Calculations on Ba2CrTaO6 (space group Fm-3m) with HSE06 hybrid DFT yield a theoretical E_gap of 4.00 eV.
Calculations on a (1 0 0)-oriented CaAuIn surface (space group Pnma) (3.6 Å thick film) with DFT (PBEsol) yield a theoretical E_gap of 0.00 eV.
With HSE06 hybrid DFT, we obtain for Li4Cu3CrO8 (space group R-3m) a theoretical E_gap of 1.62 eV.
Calculations on a two-dimensional (2D) nanosheet of In2TeSe with r2SCAN meta-GGA yield a theoretical E_gap of 1.57 eV.
With HISS, we obtain for Sr5EuMg2Ag4 (space group I4/mmm) a theoretical E_gap of 0.00 eV.
With r2SCAN meta-GGA, we obtain for K2TlGaO4 (space group I-4) a theoretical E_gap of 1.84 eV.
With HSE06 hybrid DFT, we obtain for aureolin (K3Co(NO2)6) a theoretical E_gap of 4.55 eV.
With r2SCANh, we obtain for pseudowollastonite-type SrGeO3 (space group C2/c) a theoretical E_gap of 5.07 eV. As measured, it has a band gap of 5.2 eV (optical transmission).
Calculations on CsNaAg2I4 (space group I222) with HSE06 hybrid DFT yield a theoretical E_gap of 3.10 eV.
With SG4, we obtain for Mg2Si (space group Fm-3m) a theoretical E_gap of 0.00 eV. When Mg2Si (Fm-3m) is measured, the band gap is 0.77 eV (antifluorite, 0 K, indirect).
Calculations on AgCu2PS4 (space group I-42m) with AM05+SOC yield a theoretical E_gap of 1.25 eV.
With r2SCAN+U, we obtain for PbCuAs2O7 (space group P21/c) a theoretical E_gap of 2.39 eV.
Calculations on Ca7PbTi16O40 (space group Fmm2) with r2SCANh yield a theoretical E_gap of 3.86 eV.
With HSEsol, we obtain for Sn5Ge4C3 (space group Cm) a theoretical E_gap of 0.00 eV.
Calculations on Sr3V2O8 (space group C2) (+1.6% biaxial strain in the (001) plane) with r2SCAN meta-GGA yield a theoretical E_gap of 4.04 eV. Measurements on unstrained Sr3V2O8 (rhombohedral, R-3m) find an optical gap of 3.85 eV (fundamental absorption boundary, optical absorption).
With HSE06 hybrid DFT, we obtain for SrSe3 (space group Pc) a theoretical E_gap of 1.27 eV.
With DD-r2SCANH, we obtain for K2In2Si3GeO12 (space group P1) a theoretical E_gap of 7.15 eV.
Calculations on Sr5Ba (space group P4/mmm) with r2SCAN-L yield a theoretical E_gap of 0.00 eV.
Calculations on TeS2 (space group R-3m) with HSE06 hybrid DFT yield a theoretical E_gap of 0.89 eV.
Calculations on a substitutionally disordered alloy of CaMoxSe1−xO4 (x = 0.25) (space group I41/a) with HSE06 hybrid DFT yield a theoretical E_gap of 5.34 eV.
Calculations on KNaTiGeO5 (space group P1) with r2SCAN meta-GGA yield a theoretical E_gap of 4.33 eV.
With HSE06 hybrid DFT, we obtain for CaIn2F8 (space group C2/m) a theoretical E_gap of 6.90 eV.
Calculations on Na2U2SiO8F2 (space group I41/amd) with HSE06 hybrid DFT yield a theoretical E_gap of 4.23 eV.
Calculations on TiSn3O8 (space group Immm) with HSE12s yield a theoretical E_gap of 4.36 eV.